Formula; Space group; System; Theory; Result; measured
monoclinic Ca3Ir2B; C2/c; -; r2SCAN; "R(450 nm) 42 %; R(550 nm) 44 %; R(633 nm) 46 %; R(650 nm) 46 %"; -
orthorhombic Mg2Cd2ZnSe5; Imm2; -; r2SCAN-L; E_form -0.99 eV atom⁻¹; -
In2Ga2PSb3; Cm; at 4.5 GPa; PBEsol; softest optical mode frequency at q = 0 (negative if unstable) 26.84 cm^-1; -
monoclinic Y3Zn4Al2; C2/m; -; r2SCAN; V/N 20.4 Å³/atom; -
hexagonal ScAl3C3 (0001)/rhombohedral KTbS2 (0001) interface; -; -; r2SCAN+rVV10; "separation work 1.38 J/m^2; d_min (film–substrate) 2.78 Å; interfacial dipole 2.65 eV"; -
orthorhombic AuHI; Fmmm; -; r2SCAN+rVV10; E_form 0.00 eV atom⁻¹; -
La3Ir2Zn3; Cmcm; -; r2SCAN; "free-carrier plasma energy without interband screening 2.87 eV; minimum unscreened ħω_p over polarizations 2.12 eV; lowest plasmon excitation energy 12.38 eV; solar energy absorption of an opaque layer 42 %; VLT (10 nm film) 24 %; spectral extent of optical hyperbolicity 0.00 eV"; -
BiScS3; Pnma; -; r2SCANh; calculated E_gap 2.45 eV; -
triclinic C9H5N; P-1; +1.5% biaxial strain in the (010) plane; r2SCAN+D3(BJ); V/N 11.1 Å³/atom; unstrained C9H5N (P-1): volume 11.57 Å³/atom (173 K, diffraction)
orthorhombic ordered PtIn0.5Al0.5; Pmmm; -; r2SCAN; Fermi-level density of states g(E_F) in the presence of SOC 0.26 per eV per atom; -
monoclinic Y3Ni3Al8; C2/m; -; r2SCAN; "lightness (L*) 78; color coordinate a* 2; b* (CIELAB color) 1; CIELAB chroma C* 2"; -
rhombohedral KNa2InF6; R3; -; HSE06; calculated E_gap 7.47 eV; -
tetragonal Ca2Rh5GaB2; P4/mbm; -; r2SCAN; "lightness (L*) 74; color coordinate a* -1; b* (CIELAB color) 8; CIELAB chroma C* 8"; -
hexagonal La2RhAs2; P63/mmc; -; r2SCAN+rVV10; "ε″ (interband, 0.5 eV) 10; ε″ (interband, 0.75 eV) 21; ε″ (interband, 1 eV) 21; ε″ (interband, 1.25 eV) 15; ε″ (interband, 1.5 eV) 16; ε″ (interband, 2 eV) 10"; -
Au3P11; Cm; at 300 K; r2SCAN; "frequency at 50% cumulative lattice thermal conductivity for 100 nm grains 143 cm^-1; frequency at 90% cumulative lattice thermal conductivity for 100 nm grains 260 cm^-1"; -
Au4InP10; R3m; -; r2SCAN; ρλ figure of merit along the worst transport axis 93.4 ×10⁻¹⁶ Ω m²; -
cubic ZrSi5N8; F-43m; on the lattice of GeSi5N8; PBEsol; "⟨d_NN⟩ 1.816 Å; mean Zr-site bond distance (CN = 4) 1.928 Å"; -
tetragonal AuPd3; I4/mmm; -; PBEsol; "density of electronic states g(E) within roughly 0.2 eV on either side of the Fermi level 1.607 states/eV per atom; average electron speed at the Fermi level 2.475 10⁵ m/s; directionally averaged bare plasma frequency 5.319 eV; in-plane Drude plasma frequency 5.536 eV; c-axis Drude plasma frequency 4.856 eV; product of resistivity and electron mean free path, averaged over directions 7.411 10⁻¹⁶ Ω m²"; -
orthorhombic scandium(III) telluride; Fddd; Sb_Te center, site 32h at 0.12 0.37 0.54; HSE06; "transition level ε(−/0) measured from the VBM 0.00 eV; transition level ε(−/0) measured down from the CBM 0.61 eV"; -
tetragonal Ba2MnSi2O7Cl; P4bm; -; r2SCAN+U; "magnitude of C_Q(Cl) 11.8 MHz; highest-frequency Cl NQR line 5.92 MHz"; -
cubic LaScNi4; F-43m; -; r2SCAN; "lightness (L*) 83; color coordinate a* 0.00; b* (CIELAB color) 6; CIELAB chroma C* 6"; -
tetragonal platinum silicide; P4/nmm; -; r2SCAN; "ε″ (interband, 0.5 eV) 19; ε″ (interband, 0.75 eV) 20; ε″ (interband, 1 eV) 21; ε″ (interband, 1.25 eV) 19; ε″ (interband, 1.5 eV) 17; ε″ (interband, 2 eV) 17"; -
MgZn2O3; Pmm2; -; PBEsol; "softest optical mode frequency at q = 0 (negative if unstable) 69.00 cm^-1; average lattice thermal conductivity at 300 K 26.15 W/m·K; κ_l,avg (300 K, no isotope scattering) 28.04 W/m·K"; -
orthorhombic Ra4Ba2Hf5TiO18; Amm2; -; r2SCAN; net spin moment 0.00 μB/atom; -